DFT results

With N12, we obtain for the (001) surface of CuWO4 in P21/c (5.3 Å film) (remark: not the ground state) a total magnetic moment per atom of 0.17 μ_B/atom.

Experimentally, Ag2HgS2 (P21/c) has a = 4.039, b = 8.005, c = 6.581 Å (diffraction, on the paper's own axes) and a density of 7.85 g/cm³ (imiterite). With PBEsol, we obtain for imiterite (Ag2HgS2) in P2_1/c, No. 14 an a of 4.090 Å, a b-axis lattice constant of 7.875 Å, a unit-cell edge length c of 6.472 Å, a ρ_calc of 8.100 g cm⁻³, a mean nearest-neighbour distance of 2.423 Å and an interaxial angle β in the conventional cell of 109.1 °.

Calculations on Ca2Co2CuO5 in Amm2, No. 38 (-1% biaxial strain parallel to (001)) with PBEsol (remark: doubtful) yield an electronic DOS in a window of about ±0.2 eV centered on the Fermi energy of 0.694 states/eV per atom, a spin polarization around the Fermi energy of -56.82 %, an E_strained − E_unstrained of 1.311 meV atom⁻¹ and a mean in-plane normal stress in the tension-positive convention of -1.952 GPa.

With r2SCAN+rVV10, we obtain for CoTa4Te4 in Pbam, No. 55 an electronic density of states N(EF) with SO coupling of 0.37 per eV per atom.

With r2SCAN+rVV10, we obtain for Au2RuF8 in P-1, No. 2 (remark: has imaginary modes) a softest phonon mode frequency (negative if unstable) of -40 1/cm.

Calculations on orthorhombic perovskite BaHfS3 with r²SCAN yield an elastic modulus c11 of 65.0 GPa, an elastic modulus c12 of 34.3 GPa, an elastic modulus c13 of 46.4 GPa, an elastic modulus c22 of 125 GPa, an elastic modulus c23 of 29.5 GPa and an elastic modulus c33 of 95.4 GPa.

With r2SCAN+rVV10, we obtain for La2SnTe5 in Pbam, No. 55 a PDOS(EF) of lanthanum 5d orbitals per eV per atom of La of 0.11, a PDOS(EF) of lanthanum 4f orbitals per eV per atom of La of 0.058, a PDOS(EF) of tin 5s orbitals per eV per atom of Sn of 0.25, a PDOS(EF) of tin 5p orbitals per eV per atom of Sn of 0.074, a PDOS(EF) of tellurium 5s orbitals per eV per atom of Te of 0.008 and a PDOS(EF) of tellurium 5p orbitals per eV per atom of Te of 0.37.

Calculations on MnZrSe4 in C2/m, No. 12 with r2SCAN+rVV10 yield a worst-axis ρ0λ of 95.2 ×10⁻¹⁶ Ω m² and a spin polarization of the current of 77 %.